{"compound": "MgHgO2", "space_group": "R-3m, #166", "system": "-1.2% axial strain in the [0001] direction", "method": "DFT-PBEsol", "elastic strain energy [meV per atom]": 2.292, "uniaxial stress (+ tensile, − compressive) [GPa]": -4.544}
{"compound": "Ag2Mn(BO3)2", "space_group": "R-3, #148", "system": "at a temperature of 300 K", "method": "r2SCAN+U", "κ_lat (a axis) [W/mK]": 3.6, "LTC along the b-axis [W/mK]": 3.6, "κ_lat (c axis) [W/mK]": 1.9}
{"compound": "Ca2H3B5O11", "space_group": "C2, #5", "method": "DFT-r2SCAN", "hull distance [meV per atom]": 5, "atomisation energy per atom [eV atom⁻¹]": 5.99, "density [g cm⁻³]": 2.69, "expt.": "Ca2H3B5O11 (tyretskite, P-1): density 2.59 g/cm³ (from cell, X-ray)"}
{"compound": "3R-MoSeS", "space_group": "R3m, #160", "system": "V_S", "method": "DD-RSH-CAM", "(0/-) thermodynamic transition level above the valence band edge [eV]": 0.73, "(0/-) thermodynamic transition level below the conduction band edge [eV]": 0.61, "(-/2-) thermodynamic transition level above the valence band edge [eV]": 1.22, "(-/2-) thermodynamic transition level below the conduction band edge [eV]": 0.12}
{"compound": "InTe", "space_group": "Fm-3m, #225", "system": "-1.2% (111) biaxial strain", "method": "rSCAN", "average volume per atom [Å³ per atom]": 30.0, "expt.": "unstrained InTe (Fm-3m): volume 29.22 Å³/atom (diffraction)"}
{"compound": "Mg3PdPt2", "space_group": "Cmmm, #65", "method": "DFT-r2SCAN", "ρ × λ (worst axis) [×10⁻¹⁶ Ω m²]": 16.5}
{"compound": "ZrNbAs", "space_group": "I4/mmm", "method": "HISS", "computed energy band gap [eV]": 0.00}
{"compound": "Eu3SbO7", "space_group": "Cmcm, #63", "system": "Mössbauer signal from 151Eu nuclei", "method": "DFT-r2SCAN", "mean IS (vs. EuF3) [mm/s]": 1.1}
{"compound": "Cs2Ce(PO4)2", "space_group": "P-3m1, #164", "method": "DFT-r2SCAN", "hull distance [meV per atom]": 0.0, "atomisation energy per atom [eV atom⁻¹]": 5.46, "density [g cm⁻³]": 3.74}
{"compound": "ε-MoO3", "system": "C_O, Wyckoff 2e, x = 0.23, y = 0.25, z = 0.45", "method": "DFT-HSE06", "(4+/3+) thermodynamic transition level above the valence band edge [eV]": 1.41, "(4+/3+) thermodynamic transition level below the conduction band edge [eV]": 2.13}
{"compound": "BaAl2Si2", "space_group": "Pnma, #62", "method": "DFT-HSE06", "computed energy band gap [eV]": 0.00}
{"compound": "Ba3Sc4O9", "space_group": "R-3m, #166", "system": "Cl_O, 18h site at (0.16, 0.84, 0.78)", "method": "DFT-HSE06", "remark": "further charges may be stable", "(+/0) thermodynamic transition level above the valence band edge [eV]": 4.39, "(+/0) thermodynamic transition level below the conduction band edge [eV]": 0.57}
{"compound": "Cs7Au4F", "space_group": "C2/m, #12", "method": "DFT-r2SCAN", "density of electronic states at εF [per eV per atom]": 0.52}
{"compound": "Hf2ON2", "space_group": "P1, #1", "method": "DFT-r2SCAN", "shortest Hf–N bond length [Å]": 2.06, "shortest Hf–O bond length [Å]": 2.09}
{"compound": "Tl2CuNiF6", "space_group": "P4/mmm, #123", "method": "r2SCAN+U", "computed energy band gap [eV]": 0.88}
{"compound": "triclinic NbS3", "system": "electron carriers", "method": "r2SCAN + SOC", "remark": "The undoped crystal's own electrons and holes change the coefficient by 10 μV/K or more up to 10¹⁹ per cm³ at 600 K and up to 10²⁰ at 900 K, and the second set's often at heavier doping and lower temperature too. Those values hang on the gap, and on giving electrons and holes the same relaxation time. r2SCAN usually makes a gap too narrow. HSE06 gives these bands a gap of 1.09 eV", "Seebeck coefficient at 900 K and a carrier concentration of 1e+18 cm⁻³ [μV/K]": -247, "Seebeck coefficient at 900 K and a carrier concentration of 1e+19 cm⁻³ [μV/K]": -271, "Seebeck coefficient at 900 K and a carrier concentration of 1e+20 cm⁻³ [μV/K]": -269, "Seebeck coefficient at 900 K and a carrier concentration of 1e+21 cm⁻³ [μV/K]": -118}
{"compound": "CsNaNbF6", "space_group": "P-31c, #163", "method": "DFT-r2SCAN", "hull distance [meV per atom]": 33, "atomisation energy per atom [eV atom⁻¹]": 4.71, "density [g cm⁻³]": 3.24}
{"compound": "SrPd8Ga4", "space_group": "I4/mmm", "method": "DFT-r2SCAN", "density of electronic states at εF [per eV per atom]": 0.32}
{"compound": "KCoMnCl5", "space_group": "C2/c, #15", "method": "r2SCAN+U+rVV10", "EFG tensor eigenvalue Vzz for K [×10²¹ V/m²]": 1.96, "electric field gradient asymmetry η at the potassium nucleus": 0.21, "magnitude of the K quadrupole coupling constant [MHz]": 2.85, "maximum potassium nuclear quadrupole resonance (NQR) frequency [MHz]": 1.44, "EFG tensor eigenvalue Vzz for Co [×10²¹ V/m²]": -1.93, "electric field gradient asymmetry η at the cobalt nucleus": 0.84}
{"compound": "Tm2Cr2C3", "space_group": "C2/m, #12", "method": "DFT-r2SCAN", "ρ × λ (worst axis) [×10⁻¹⁶ Ω m²]": 56.4}
{"compound": "Zr2Ir", "space_group": "I4/mmm, #139", "method": "PET-MAD-S 1.6 (machine-learned potential)", "heat of formation [eV atom⁻¹]": -0.65}
{"compound": "Sc2NiSi3", "space_group": "Fmmm, #69", "method": "DFT-r2SCAN", "Fermi-level DOS projected onto Sc 3d orbitals (per eV per Sc atom)": 0.81, "Fermi-level DOS projected onto Ni 3d orbitals (per eV per Ni atom)": 0.38, "Fermi-level DOS projected onto Si 3p orbitals (per eV per Si atom)": 0.14}
{"compound": "IrO(Se2O5)(SeO3)", "space_group": "Cc", "method": "r2SCAN+rVV10", "mean Ir spin magnetic moment including the spin polarization it induces [μ_B]": 1}
{"compound": "CoAs", "space_group": "Pnma", "method": "DFT-r2SCAN", "bulk modulus B [GPa]": 162, "expt.": "bulk modulus 123 GPa (MnP-type orthorhombic, high-pressure diffraction)"}
{"compound": "6H-ZnS", "method": "DFT-PBEsol", "remark": "without LO-TO splitting", "ω_max(Γ) [cm-1]": 338, "expt.": "ZnS (F-43m): highest zone-centre phonon 277 cm⁻¹ (Raman scattering at room temperature)"}
{"compound": "γ-Na2MoO4", "method": "DFT-r2SCAN", "magnitude of the Mo quadrupole coupling constant [MHz]": 2.92, "maximum molybdenum nuclear quadrupole resonance (NQR) frequency [MHz]": 0.819, "EFG tensor eigenvalue Vzz for O [×10²¹ V/m²]": -1.41, "electric field gradient asymmetry η at the oxygen nucleus": 0.88, "magnitude of the O quadrupole coupling constant [MHz]": 0.871, "maximum oxygen nuclear quadrupole resonance (NQR) frequency [MHz]": 0.235}
{"compound": "CoxCr1−xSi (x = 0.75)", "space_group": "P213, #198", "system": "random substitutional alloy", "method": "DFT-r2SCAN", "ΔE_mix [meV per atom]": 45.4, "symmetric Margules parameter W [eV per shared site]": 0.484, "total spin moment per atom [μB/atom]": 0.07, "density [g cm⁻³]": 6.43, "excess volume over the linear Vegard interpolation between end members [%]": 0.5}
{"compound": "K3Fe2O4", "space_group": "Fdd2, #43", "system": "at a temperature of 300 K", "method": "r2SCAN+U", "κ_lat (a axis) [W/mK]": 1.8, "LTC along the b-axis [W/mK]": 2.0, "κ_lat (c axis) [W/mK]": 1.2}
{"compound": "I-42d MgGeAs2(110) on I4/mmm Nd2O2Te(101)", "method": "r2SCAN+rVV10", "W_sep [J/m^2]": 0.611, "shortest interatomic distance across the interface [Å]": 2.88, "dipole-induced potential shift at the interface [eV]": 1.69}
{"compound": "amorphous Si61B39 oxynitride with 59% N", "method": "r2SCAN+rVV10", "remark": "a learned potential made the glass", "density [g cm⁻³]": 2.419, "Young's modulus [GPa]": 129.451, "average number of nearest neighbors per cation": 3.578, "mean bond length [Å]": 1.614, "energy of formation from the elements [eV atom⁻¹]": -1.627}
{"compound": "TaSn2", "space_group": "Fddd, #70", "method": "DFT-r2SCAN", "NN Ta–Ta separation [Å]": 2.84, "shortest Ta–Sn bond length [Å]": 2.87}
{"compound": "film of Fm-3m NaI(110) on P-6c2 BaTiSi3O9(0001)", "method": "r2SCAN+rVV10", "W_sep [J/m^2]": 0.677, "shortest interatomic distance across the interface [Å]": 2.17, "dipole-induced potential shift at the interface [eV]": -0.319}